| formula | symmetry | system | theory | remark | result | experiment |
|---|---|---|---|---|---|---|
| MgZn7O8 | Cm | conduction-band electrons | r2SCAN + spin-orbit coupling | - | (S²σ/τ)_max at T = 300 K 1.9 ×10¹⁰ W/(m K² s); (S²σ/τ)_max at T = 600 K 5.3 ×10¹⁰ W/(m K² s); (S²σ/τ)_max at T = 900 K 9.6 ×10¹⁰ W/(m K² s) | - |
| Cu2MgSiS4 | I-42m | - | DFT-r2SCAN | - | ratio of bulk to shear moduli (K/G) 2.52; longitudinal sound velocity 6.02 km/s; transverse speed of sound 3.07 km/s; mean sound velocity v_m 3.44 km/s; Debye temperature 386 K; κ_L,min 0.96 W m⁻¹ K⁻¹ | - |
| K2CuMnSe4 | Fddd | - | r2SCAN+rVV10 | - | m(Cu) -0.14 μ_B; m(Mn) 2.53 μ_B; m(Se) -0.09 μ_B | - |
| orthorhombic MgSiN2 | Pna21 | Mg vacancy | r2SCAN with HSE06 band edges | further charges may be stable | (-1/-2) level relative to the valence band maximum 2.08 eV; (-1/-2) level's depth below the conduction band minimum 3.45 eV | - |
| Se | R-3m | at 8 GPa | r2SCAN+D3(BJ) | - | lattice parameter along the a axis 3.211 Å; cell length c 14.48 Å; calculated density 6.084 g cm⁻³; average nearest-neighbour interatomic distance 2.152 Å; minimum first-shell distance around Se 2.152 Å; longest Se bond length in the first coordination shell 2.152 Å | Se (phase not stated) at ambient pressure: density 4.79 g/cm³ (given as specific gravity) |
| Ga2TeS2 | I41md | point defect F_{Te} | r2SCAN+rVV10 with HSE06 band edges | - | ZPL position for hole capture by a center of charge -1 1.55 eV; relaxation energy E_rel (hole capture, initial charge -1) 0.78 eV; PL band maximum ħω_max for radiative capture of a VBM hole in charge state -1 0.77 eV; emission bandwidth at 300 K for hole capture by a center of charge -1 0.48 eV | - |
| Sr4FeNbO8 | Cmmm | at 300 K | r2SCAN+U | - | median mean free path of heat carriers 2.2 nm; median group velocity v_g of the heat carriers 3.2 km/s; median relaxation time of heat-carrying phonons 0.73 ps | - |
| BaZnPF | P4/nmm | C on P's site | r2SCAN with HSE06 band edges | further charges may be stable | acceptor ionization energy (0/-1) 0.65 eV; (0/-1) level's depth below the conduction band minimum 0.58 eV | - |
| VRu2Ir | Ama2 | - | DFT-r2SCAN | metallic, and in good metals electrons carry most of the heat | ratio of bulk to shear moduli (K/G) 1.95; longitudinal sound velocity 6.16 km/s; transverse speed of sound 3.40 km/s; mean sound velocity v_m 3.78 km/s; Debye temperature 472 K; κ_L,min 1.3 W m⁻¹ K⁻¹ | - |
| IO2F | Cc | +3% biaxial strain in the (010) plane, other dimensions held | G0W0+BSE | - | binding energy E_bind of the lowest momentum-direct exciton 0.902 eV; lowest bright exciton energy 3.335 eV; BSE refractive index at 589 nm 2.169 | - |
| Mo2SSe3 | C2/m | - | r2SCAN+rVV10 | - | formation energy from the elements -0.6 eV per atom | - |
| CuO2Br (11-20) surface | R-3m | 9.4 Å film | DFT-HSE06 | - | magnetic moment per atom 0.3 Bohr magnetons per atom | - |
| CoC2N2SeS | Cm | - | PBEsol+DMFT | - | largest persistent d-electron local moment in the paramagnet 2.783 μ_B; largest instantaneous d-shell magnetic moment 2.839 μ_B | - |
| Cs3Pr2PmS6 | C2/m | S vacancy, site 4i at 0.23 0 0.69, in the growth that favours it most | r2SCAN+rVV10 with HSE06 band edges | further charges may be stable | energy of defect formation with the Fermi level at the gap centre -0.53 eV | - |
| cubic NaMgF3 | - | - | r2SCAN+rVV10 | - | cell volume per atom 12 Å³/atom | NaMgF3 (Pnma): volume 11.16 Å³/atom (100 K, diffraction) |
| MnRhSnO6 | P42nm | - | r2SCAN + spin-orbit coupling | - | anisotropy constant K 0.013 MJ/m³; E_MAE 0.0038 meV per magnetic atom; spin magnetisation 0.24 T | - |